1. hexagonal K2SiF6: DFT (r2SCAN) switching energy barrier ΔE (upper limit) 643 meV per atom, polar double-well depth (upper bound) 46.1 meV per atom, upper limit on the intrinsic ferroelectric switching field Esw 201 MV/cm, energy difference ΔE (non-polar reference minus polar structure) 643 meV per atom
2. SnPt6Sc5 in No. 71: DFT (r2SCAN) unscreened Drude ħω_p 4.51 eV, lowest of the three principal unscreened plasma energies 3.71 eV, lowest plasmon energy 12.52 eV, −Re(ε)/Im(ε) at a wavelength of 633 nm 0.67, solar absorptivity of the opaque material 37 %, visible transmittance T_vis at a film thickness of 10 nm 45 %
3. InVO4 in Cmcm: r2SCAN+rVV10 bulk modulus 88 GPa [experiment: bulk modulus 69 GPa (powder, synchrotron X-ray diffraction in a diamond-anvil cell)]
4. Ga2SiO5 in No. 63: r2SCAN+D4 (remark: doubtful: it includes the strain energy of another functional's geometry) enthalpy of formation -2.36 eV atom⁻¹
5. Mn3ZrSb8 in No. 148: DFT (r2SCAN) density 6.59 g cm⁻³, ΔE vs. competing phases 188 meV per atom, energy of cohesion 3.07 eV atom⁻¹, density of states at the Fermi level 0.30 per eV per atom
6. InSc2N3 in No. 47, neutral Sc-site vacancy (site 2 of 3), 48-atom supercell, referenced to the pure elements: DFT (r2SCAN) E_form 9.64 eV
7. ZrTi3N2S2 in P3m1: DFT-PBEsol electronic DOS in a window of about ±0.2 eV centered on the Fermi energy 0.420 states/eV per atom, G_Hill 125.0 GPa, polycrystalline Young's modulus (Hill) 309.3 GPa, C11 333.9 GPa, C12 102.2 GPa, C13 136.2 GPa
8. α-quartz SiO2, defect pair of substitutional Hf on the Si site and substitutional Ga on the Si site: hybrid DFT (HSE06) (remark: Ga_Si–Hf_Si(-1) is lower with its parts further apart; shallow levels aren't counted) minimum stable charge -1 e